r²SCAN predicts that Sc2AuSi2 [C2/m, No. 12] has a (ρλ)_max (worst transport axis) of 33.1 ×10⁻¹⁶ Ω m². r²SCAN predicts that Y6C2TeS3 [C2/m] has a real part of the dielectric constant at a wavelength of 633 nm of 5.8 and an imaginary part of the dielectric function at 633 nm of 4.7. r2SCAN+rVV10 gives Np2Cl8F [P-1, No. 2] an elastic stiffness C44 of 15.7 GPa, an elastic stiffness C55 of 8.0 GPa, an elastic stiffness C66 of 3.9 GPa, an elastic stiffness C14 of -0.9 GPa, an elastic stiffness C15 of 1.3 GPa and an elastic stiffness C16 of -0.7 GPa. r²SCAN predicts that the (110) surface of LiGaGe2Te6 [Cc] has a specific surface energy of 0.15 J/m^2. r2SCAN + spin-orbit coupling gives MnCo2Zn2 [R-3m, No. 166] a μ_orb of Co (spins ∥ c) of 0.048 μ_B and an orbital magnetic moment of cobalt with spins along the a axis of 0.060 μ_B. r2SCAN+U predicts that MnReF6 [P2/c] has a bulk modulus B_0 of 21 GPa. r²SCAN predicts that Ba3Zn7O10 [Pnnm, No. 58] has a calculated bandgap energy of 2.34 eV. B3LYP predicts that Na2In2GeS6 [Cc] (on the r2SCAN+rVV10 structure) has a calculated bandgap energy of 3.66 eV. Experimentally, it has a band gap of 3.17 eV (powder, 298 K, UV-vis diffuse reflectance).